Formula	Space group	System	Functional	Remark	Result	measured
Ga-Co compound GaCo	-	(110) slab, about 12 Å thick	revPBE	-	workfunction 4.54 eV	-
alpha-Ta2C	-	-	MACE-MPA-0 (machine-learned potential)	-	V/N 13.8 Å³/atom	volume = 13.77 Å³/atom (293 K, diffraction)
Mg3Au	Pm-3m	-	r2SCAN	-	E_f -0.33 eV/atom	-
Li5Fe3S7	R3	-	r2SCAN+rVV10	-	calculated E_gap 1.06 eV	-
Mn7CuSi13	Cc	gap: own, wavelength: 2000, thickness: 500	r2SCAN	-	calculated energy of the absorption threshold above the fundamental gap 0.21 eV; calculated Kane energy E_P of the lowest direct interband transition 0.00 eV; index of refraction at 2000 nm 5.42; optical anisotropy Δn (2000 nm) 0.385	-
Y2Th5O13 (yttrium thorium oxide)	#1	compare: mixture	PBEsol against the same mixture	-	PBEsol decomposition energy ΔE_decomp (compound minus competing-phase mixture) 61 meV atom⁻¹	-
Cs4PtAu3	P2/m	-	r2SCAN+rVV10	-	flat-surface solar absorptance 65 %; quasi-static Q_LSPR (−ε_1/ε_2) at 1064 nm 0.99; reflectivity at 1064 nm 38 %; light transmittance τ_v of a layer of thickness 10 nm under daylight illumination 72 %; polarised reflectance contrast ΔR at 1064 nm 70 points	-
In3TeSeS	#8	2D slab, 2 layers	PET-MAD-S 1.6+D3(BJ) (machine-learned potential)	-	cleavage energy 0.29 J/m²	-
L21 CrFe2Al	-	-	PBEsol	-	net magnetization 0.24 μB per atom	saturation moment per atom = 0.3952 μB (2 K, SQUID)
Pt2CuAl	P4/mmm	-	PBEsol	-	C33 283.7 GPa; C44 114.9 GPa; Poisson's ratio ν_H in the Hill approximation 0.315; polycrystalline P-wave velocity 4.889 km/s; transverse wave speed c_T in a polycrystalline solid 2.542 km/s; θ_D from the mean sound velocity 355.1 K	-
GeSi5N8	#82	-0.8% biaxial strain in the (001) plane	HSE06@PBE	-	calculated min. direct gap 5.439 eV	-
Bi2SSe2	#166	-	PBE+D3(BJ)	doubtful: the gap is so narrow that the bands may be crossed or inverted	calculated min. direct gap 0.108 eV	-
WSSe	#164	2D slab, 1 layer	PET-MAD-S 1.6+D3(BJ) (machine-learned potential)	-	cleavage energy 0.46 J/m²	-
Bi2Cl5F	#139	-	PET-MAD-S 1.6 (machine-learned potential)	-	G_VRH 15.14 GPa; E_VRH 40.25 GPa; frequency of the highest optical mode at Γ in the computed cell 386.4 cm⁻¹; Poisson's ratio ν_H in the Hill approximation 0.330	-
TiAu3	Pmmn	-	r2SCAN	-	V/N 16.9 Å³/atom	-
RbMgAlF6	Imma	-	HSE06	-	calculated direct gap E_g^dir 9.11 eV	-
KCd3InO5 (potassium cadmium indium oxide)	#10	-	r2SCAN	-	density ρ 6.93 g/cm^3; cohesive energy E_c 3.52 eV/atom	-
CaMgRhH6 (calcium magnesium rhodium hydride)	#216	-	anisotropic Eliashberg theory in r2SCAN	-	anisotropic Eliashberg T_c (r2SCAN) 40.5 K	-
HfZrSiCl2	P3m1	-	r2SCAN+rVV10, from the optical spectrum	-	Drude plasma frequency 3.79 eV	-
Li3CuZn5	P-3m1	-	r2SCAN	-	V/N 14.9 Å³/atom	-
Tb4N2Se3	#12	-	r2SCAN	-	E_f -2.12 eV/atom	-
CsNbCl3	P63/mmc	-	PBE	-	E_f -1.30 eV/atom	-
TiRuO4	I41/a	-	r2SCAN+U	-	net magnetization 0.00 μB per atom	-
Sc2CoSi (scandium cobalt silicide)	#225	-	r2SCAN	-	V/N 16.7 Å³/atom	-
Ce-Mn-Cu-Zn compound Ce2Mn2Cu9Zn6	#166	-	PBE	-	density ρ 7.87 g/cm^3; energy relative to competing phases 49 meV atom⁻¹; cohesive energy E_c 3.01 eV/atom; electronic DOS g(E_F) 1.14 per eV per atom	-
TlSbSe2	#2	-	r2SCAN+rVV10	-	modulus of rigidity (G) 11 GPa; Young's modulus 28 GPa	-
AgSiP	#160	-	HSE06, of the electrons alone, at long wavelengths	-	birefringence Δn 0.142; refractive index n 3.260	-
Cd2SSe	P-4m2	-0.8% biaxial strain in the (001) plane	PBE	-	V/N 27.5 Å³/atom	-
AlB2-type YB2	-	-	PBEsol	-	C13 87.31 GPa; C33 349.6 GPa; C44 172.2 GPa; isotropically averaged Drude plasma energy 5.272 eV; in-plane Drude plasma frequency 5.488 eV; bare c-axis plasma frequency ω_p,c 4.812 eV	-
BaSrNb2O6 (barium strontium niobium oxide)	#123	-	PBEsol	-	V/N 13.3 Å³/atom	-
GaPO4	#82	-	r2SCAN+rVV10	-	density ρ 3.18 g/cm^3; energy relative to competing phases 20 meV atom⁻¹; cohesive energy E_c 5.32 eV/atom	GaPO4 (trigonal, P3121): density = 3.567 g/cm³
β-Ga2O3	#12	(100) surface plane, 11.9 Å film	PBEsol	-	surface ionization potential 7.07 eV	-